Crystal; Symmetry; Case; expt.; Method; Volume [Å³ per atom]
Cs2PaSeI5; I4mm; -; -; r2SCAN+rVV10; 43.8
CuCdAlS3 (copper cadmium aluminum sulfide); Cm; -; -; DFT (r2SCAN); 20.5
TiTaNb intermetallic; P3m1; -; -; DFT (r2SCAN); 17.7
Na2BiInTe4 (sodium bismuth indium telluride); P2/m; -; -; r2SCAN+rVV10+SOC; 31.1
ordered Cd0.6Hg0.4S; Imm2; biaxial ε∥ = +0.75%, (001) plane; -; CHGNet 0.3.0+D3(BJ) (machine-learned potential); 25.6
Ta2NbSi2 (tantalum niobium silicide); P4/mbm; -; -; PET-OMat-S (machine-learned potential); 16.0
ordered Ti0.5Zr0.5Zn; P4/mmm; -; -; DFT-PBEsol; 16.3
V2CS2; P-3m1; -; -; r2SCAN+rVV10; 13.6
TaV2Rh3Ni6 intermetallic; C2/m; -; -; DFT-PBEsol; 12.0
Tl2UO2Cl4; C2/m; -; -; r2SCAN+rVV10; 24.6
AgGaTe2; I4/mcm; -; AgGaTe2 (I-42d): volume 29.51 Å³/atom (diffraction); DFT-PBEsol; 24.8
SrIr4In8; I4/mmm; -; -; DFT (r2SCAN); 20.1
Na3AlH6; P21/c; -; volume 11.48 Å³/atom (diffraction); r2SCAN+rVV10; 10.9
As2TeSe2; R3m; -; -; r2SCAN+rVV10; 24.7
Ti4CoN2 (titanium cobalt nitride); Cmcm; -; -; r2SCAN+rVV10; 11.6
ordered Mg0.5Zn0.5O; P4/mmm; uniaxial strain ε = +0.5% along [110]; -; DFT (LDA); 9.3
cubic lanthana; Ia-3; -; volume 18.62 Å³/atom (diffraction); MACE-MPA-0 (machine-learned potential); 18.5
Cs8Au4HBr3; R-3m; -; -; r2SCAN+rVV10; 45.0
RuOCl2; Immm; -; -; HSE06+D3(BJ); 17.9
AlTe; R-3m; -; -; PET-OMat-S+D3(BJ) (machine-learned potential); 30.5
TeSeBr; Cmcm; -; -; r2SCAN+rVV10; 31.0
SiSn; Pmna; -; -; r2SCAN+rVV10; 26.3
As2Se3; P-3m1; at 2 GPa; As2Se3 (P21/c) at ambient pressure: volume 25.93 Å³/atom (diffraction); r2SCAN+D3(BJ); 22.2
ZrMnIr2 intermetallic; P4/mmm; -; -; DFT (r2SCAN); 15.8
TaNbPd3 intermetallic; P4mm; -; -; DFT (r2SCAN); 16.1
MoRu5 intermetallic; Cm; -; -; DFT (r2SCAN); 13.8
Ag2(NO3)Br; Pnma; -; volume 16.09 Å³/atom (diffraction); DFT (r2SCAN); 15.9
W3Ru intermetallic; Immm; -; -; hybrid DFT (HSE06); 15.3
A15 Cr3Ga; -; -; volume 12.58 Å³/atom (diffraction); DFT-PBE; 12.1
wittichenite (BiCu3S3); -; -; volume 19.26 Å³/atom (diffraction); r2SCAN+D4; 18.7
TiSiO4 (titanium orthosilicate); Cmmm; -; -; hybrid DFT (HSE06); 9.0
CeFeSi (cerium iron silicide); P4/nmm; biaxial ε∥ = +2.25%, (001) plane; -; PET-OMat-S (machine-learned potential); 18.6